formula & space group & system & method & remark & result & lab value \\
\hline
LaZn₂As₂ (lanthanum zinc arsenide) & - & film, in (101̄1) orientation,, with a thickness of about 10 Å, orientation given in the ordered crystal's own axes & HLE17 & - & calculated band gap 0.0 eV & - \\
Ti-Co-Ru-Zn compound TiCoRuZn & P4mm, no. 99 & - & r2SCAN & - & quadrupole coupling size (Co) 18.4 MHz; highest NQR line (Co) 3.94 MHz; field gradient Vzz (Ru) -0.71 ×10²¹ V/m²; field gradient's asymmetry (Ru) 0.00; quadrupole coupling size (Ru) 7.91 MHz; highest NQR line (Ru) 2.37 MHz & - \\
Si & - & Zn-Co pair (Zn_Si–Coᵢ) & HSE06 & another spin is within 0.1 eV & net spin moment (charge 0) 1 μB & - \\
Mg₃Hg₃Se₅Te & P3m1, no. 156 & fixed Cd₃Hg₃Se₅Te cell & PBEsol & - & shear modulus (Hill average) 14.41 GPa; Young's modulus (Hill average) 38.60 GPa; elastic constant C11 64.90 GPa; elastic constant C12 31.72 GPa; elastic constant C13 25.46 GPa; elastic constant C33 65.63 GPa & - \\
Ti₄V₂CN₅ & P3m1, no. 156 & - & LDA & - & density of states within about 0.4 eV of the Fermi level 0.446 states/eV per atom & - \\
Zn-Sn compound Zn₃Sn & P1̄, no. 2 & - & r2SCAN & - & states at the Fermi level per eV per atom of its element (Zn 3d) 0.007; states at the Fermi level per eV per atom of its element (Sn 5s) 0.048; states at the Fermi level per eV per atom of its element (Sn 5p) 0.38 & - \\
KY₂CuS₄ (potassium yttrium copper sulfide) & Cmcm, no. 63 & - & r2SCAN & - & hole mass (along a) 0.44 m_e; hole mass (along c) 1.5 m_e; hole mass (along b) 5.8 m_e & - \\
CaHf₅O₁₁ (calcium hafnium oxide) & Cmcm, no. 63 & - & r2SCAN & - & shear modulus 65 GPa; Young's modulus 172 GPa & - \\
Ti-Sn compound Ti₂Sn & P6₃/mmc, no. 194 & - & HSE06 & - & volume 18 Å³ per atom & volume 17.81 Å³/atom (diffraction) \\
Ni₂PtGe (nickel platinum germanide) & I4/mcm, no. 140 & - & r2SCAN & - & mean Bader basin volume (Ni) 10.6 Å³; mean Bader basin volume (Pt) 17.3 Å³; mean Bader basin volume (Ge) 11.8 Å³ & - \\
Cs₃UNp₂Se₆ (cesium uranium neptunium selenide) & C2/m, no. 12 & - & HSE06 & - & calculated band gap 1.0 eV & - \\
single-layer BiOBr supported on Ru(101̄0) & - & - & r2SCAN+rVV10 with HSE06 band edges & this method failed a lab check: a barrier's change between two contacts, against spectra & hole barrier 3.545 eV & - \\
Sc₄HfN₄ (scandium hafnium nitride) & R3̄m, no. 166 & - & r2SCAN & - & plasma frequency 3.58 eV; rms Fermi velocity 4.13 ×10⁵ m/s; resistivity times mean free path 16.7 ×10⁻¹⁶ Ω m²; lowest plasma frequency 1.80 eV; highest plasma frequency 4.20 eV; resistivity times mean free path along best axis 12.4 ×10⁻¹⁶ Ω m² & - \\
monoclinic ScNbO₄(110)/monoclinic Mg₃P₂O₈(011) heterointerface, lattice match 2 & - & - & r2SCAN+rVV10 with HSE06 band edges & - & valence offset (film less substrate) -0.275 eV; conduction offset (film less substrate) -2.38 eV & - \\
Bi₂FeInO₆ (bismuth iron indium oxide) & R3, no. 146 & - & HSE06 & - & calculated least direct gap 3.51 eV; calculated band gap with spin-orbit coupling 3.39 eV & - \\
NaYMgWO₆ & P2₁, no. 4 & - & r2SCAN & - & density 6.05 g/cm³; energy above competing phases -14 meV/atom; cohesive energy 6.11 eV/atom & - \\
InTaO₄ (indium tantalum oxide) & Cmmm, no. 65 & valence-band holes & HSE06 + SOC & - & highest power factor over relaxation time (with a coefficient of at least 100 microvolt per K, 300 K) 5.6 ×10¹⁰ W/(m K² s) & - \\
Pd₂As₂O₇ & C2/m, no. 12 & - & r2SCAN & - & energy above hull 105 meV/atom; cohesive energy 3.97 eV/atom; density 5.06 g/cm³ & - \\
Mg2Ni2Ta2O9 & P-3c1 & at 600 K & r2SCAN+U & - & frequency below which heat is carried (50%) 67 cm-1; frequency below which heat is carried (90%) 125 cm-1 & - \\
Fe₂PtO₆ (iron platinum oxide) & Pnnm, no. 58 & - & r2SCAN+U & - & log moment slope with log volume 0.40; hydrostatic bulk modulus 107 GPa & - \\
tetradymite-type Bi₂Te₂Se & R3̄m, no. 166 & F substituting for Te, at the chemical potential limit most favorable to the defect & r2SCAN+rVV10 with HSE06 band edges & further charges may be stable & formation energy with Fermi level at valence band top (charge +1) 0.39 eV; formation energy with Fermi level at valence band top (charge 0) 1.10 eV & - \\
GaAlCl₄ (gallium aluminum chloride) & P2₁/c, no. 14 & (001) slab, t_film = 9.4 Å & HSE12 & - & surface ionization energy 7.8 eV & - \\
Y-Ir-Ga compound Y₄Ir₂Ga & R3̄m, no. 166 & - & r2SCAN & - & interband ε2 (3 eV) 11; interband ε2 (5 eV) 13 & - \\
KY(SO₄)₂ & P3̄, no. 147 & - & r2SCAN & - & nearest neighbours (S–O) 1.44 Å; nearest neighbours (Y–O) 2.24 Å; nearest neighbours (K–O) 3.07 Å & - \\